{"compound": "CaBiO2Br", "space_group": "P21/m", "method": "vdW-DF3-opt2", "net spin moment [μ_B/atom]": 0.00}
{"compound": "Ba4BeHgAs4", "space_group": "C2/m", "method": "r2SCAN+rVV10", "volumetric mass density [g cm⁻³]": 5.13, "energy above the convex hull of competing phases [meV per atom]": 71, "atomisation energy per atom [eV atom⁻¹]": 3.61}
{"compound": "Cs2Mo6O19", "space_group": "Fm-3m", "method": "DFT-r2SCAN", "net spin moment [μ_B/atom]": 0.00}
{"compound": "TiRuNiAl", "space_group": "P4mm", "method": "DFT-r2SCAN", "D(E) averaged from about 0.2 eV below to about 0.2 eV above E_F [states/eV per atom]": 0.324, "mean Fermi velocity ⟨v_F⟩ [10⁵ m/s]": 4.184, "polarization-averaged intraband plasma energy [eV]": 3.722, "ħω_p,ab [eV]": 4.381, "Drude ħω_p (c-axis component) [eV]": 1.784, "orientation-averaged ρλ product [10⁻¹⁶ Ω m²]": 17.25}
{"compound": "TlHf2ZrS6", "space_group": "C2/m", "method": "DFT-r2SCAN", "calculated band gap [eV]": 0.00}
{"compound": "rutile ZnF2", "space_group": "P42/mnm", "system": "(001) biaxial strain, ε_∥ = +3%, ε_⊥ = 0", "method": "PET-OMAD-S (machine-learned potential)", "elastic strain energy [meV per atom]": 12.50, "average in-plane stress (tensile positive) [GPa]": 5.191}
{"compound": "NiSi2", "space_group": "Fm-3m", "method": "DFT-r2SCAN", "remark": "without LO-TO splitting", "highest phonon wavenumber at q = 0 (without LO–TO splitting) [1/cm]": 334}
{"compound": "LaHgCd", "space_group": "P63/mmc", "method": "DFT-PBEsol", "formation energy per atom [eV atom⁻¹]": -0.50}
{"compound": "GdMnNiB6", "space_group": "Imm2", "method": "PBEsol, Reuss's bound at 300 K", "Reuss-averaged bulk modulus at 300 K (PBEsol) [GPa]": 222.2}
{"compound": "Sc2Co3Si", "space_group": "P63/mmc", "method": "DFT-PBE", "volume [Å³ per atom]": 13.6, "measured": "volume 13.96 Å³/atom (diffraction)"}
{"compound": "Ag3Mn2F7", "space_group": "Cm", "method": "r2SCAN+U", "net spin moment [μ_B/atom]": 0.00}
{"compound": "rhombohedral LaAlO3", "system": "under an applied pressure of 3 GPa", "method": "DFT-PBEsol", "lowest optical phonon frequency at Γ (imaginary shown as negative) [1/cm]": 27.91, "κ_l,avg (300 K) [W/m-K]": 8.671, "κ_L perpendicular to c at 300 K [W/m-K]": 7.975, "lattice thermal conductivity parallel to c (300 K) [W/m-K]": 10.06, "average lattice thermal conductivity of the isotopically pure crystal at 300 K [W/m-K]": 8.680, "measured": "LaAlO3 (R-3c) at ambient pressure: thermal conductivity 0.32 W/(cm K) (single crystal, substrate at superconducting YBCO bolometer operating temperature), thermal conductivity 9 W/(m K) (295 K)"}
{"compound": "NaAg2", "space_group": "Fd-3m", "method": "PET-OMAD-S (machine-learned potential)", "G_VRH [GPa]": 23.56, "E_VRH [GPa]": 61.90, "elastic stiffness constant C11 [GPa]": 78.23, "elastic stiffness constant C12 [GPa]": 43.85, "elastic stiffness constant C44 [GPa]": 29.11, "ν_VRH": 0.314}
{"compound": "Ba2Sb2Se5", "space_group": "P-3m1", "method": "r2SCAN+rVV10", "net spin moment [μ_B/atom]": 0.00}
{"compound": "B2 NiSi", "space_group": "Pm-3m", "method": "DFT-PBE", "volumetric mass density [g cm⁻³]": 6.31, "atomisation energy per atom [eV atom⁻¹]": 4.93, "total density of states (TDOS) at E_F [per eV per atom]": 0.29, "measured": "NiSi (B31 (MnP type), Pnma): density 5.86 g/cm³"}
{"compound": "wurtzite BP", "space_group": "P63mc", "method": "GFN1-xTB (tight binding)", "volume [Å³ per atom]": 12.0, "measured": "BP (F-43m): volume 11.68 Å³/atom (diffraction)"}
{"compound": "CdSnSi2O7", "space_group": "C2", "method": "DFT-PBEsol", "calculated band gap [eV]": 2.54}
{"compound": "VMnIrGa", "space_group": "Imm2", "method": "DFT-r2SCAN", "volumetric mass density [g cm⁻³]": 11.07, "atomisation energy per atom [eV atom⁻¹]": 4.89, "total density of states (TDOS) at E_F [per eV per atom]": 0.49}
{"compound": "YTiN2", "space_group": "P4/mmm", "method": "PET-OMAD-S (machine-learned potential)", "volume [Å³ per atom]": 11.8}
{"compound": "Rb3Mo2I3Br6", "space_group": "Cm", "method": "r2SCAN+rVV10", "volume [Å³ per atom]": 34.5}
{"compound": "NaZnSb", "space_group": "P4/nmm", "method": "isotropic Eliashberg theory in PBEsol", "T_c (isotropic Migdal–Eliashberg) [K]": 1.3}
{"compound": "K2CuP", "space_group": "Cmcm", "method": "PBEsol0", "calculated band gap [eV]": 2.48}
{"compound": "TlGaSeTe", "system": "two-dimensional structure", "method": "PBE+D3(BJ)", "D(E) averaged from about 0.2 eV below to about 0.2 eV above E_F [states/eV per atom]": 0.083}
{"compound": "Gd4Mn3Ga8Sn8", "space_group": "P4/mmm", "method": "PBE+U", "lattice parameter a [Å]": 6.387, "unit-cell parameter c [Å]": 12.16}